ZnIn2Se2S2 in C2 by hybrid DFT (HSE06) → calculated smallest valence-to-conduction band separation at the same k-point 2.01 eV
AlInCdS4, two-dimensional (2D) nanosheet, two monolayers stacked with a 180° twist, sulfur above deeper-lying sulfur by PBE+D3(BJ) → binding energy per unit area between the two layers 0.281 J/m^2
RhLa2Br2 in R-3m by r2SCAN+D3 → magnetic moment 0.00 μB/atom
RhO(OH) (rhodium(III) oxide hydroxide) in Pmn2_1 by DFT-PBE → calculated density 6.69 g cm⁻³, signed distance to the hull of all other phases (positive above) -9 meV/atom, crystal binding energy relative to isolated atoms 4.41 eV atom⁻¹
NiRbI3 in P6_3/mmc by r2SCAN+rVV10 → atomic volume 34.5 A^3/atom
CsCl-type RuTi by DFT-PBE → density of states within about 0.2 eV of the Fermi energy 0.269 states/eV per atom, average electron speed at the Fermi level 6.634 10⁵ m/s, direction-averaged ωp 4.947 eV, direction-averaged resistivity scaling figure of merit (ρ0λ) 14.63 10⁻¹⁶ Ω m²
PbNi4Hf4Si3 in P-43m, neutral Ni-on-Hf antisite (site 2 of 2), 24-atom simulation cell by DFT (LDA) (remark: doubtful: the moment doesn't fit the electron count, so bands are partly filled on this k-mesh) → calculated ε(lowest unoccupied) − ε(highest occupied) 0.000 eV
ZrPS in Immm, (011) surface by DFT-PBE → work function 5.19 eV
Lu2O2S (lutetium oxysulphide) in P-3m1, temperature: 300, carriers: holes, doping: 19 by DFT (r2SCAN) → valence-band deformation potential 3.7 eV, ε_inf specified in the AMSET settings 4.9, static dielectric constant εs (AMSET input) 13.6, effective polar optical phonon energy 54 meV, longitudinal modulus used as AMSET input 235 GPa
Zn4RbAs3 in P4/mmm by hybrid DFT (HSE06) → calculated smallest valence-to-conduction band separation at the same k-point 0.72 eV [measured: band gap = 0.58 eV (polycrystal, Arrhenius fit of intrinsic resistivity above 595 K)]
VCl4 (vanadium(IV) chloride) in P2/m, u: 4.7, double counting: following, kelvin: 600 by PBEsol+DMFT at 600 K with U = 4.7 eV → DMFT magnetic-ion character of the band-edge states (lesser of the two edge values, 0 if there is no gap or a broad band defines it) 74 %
half-Heusler TiPtGe in F-43m by DFT-PBEsol → lowest zone-centre optic mode frequency (negative when imaginary) 198.3 cm^-1, average lattice thermal conductivity at 300 K 27.40 W/(m·K), direction-averaged lattice contribution to the thermal conductivity at 300 K with every element isotopically pure 28.23 W/(m·K)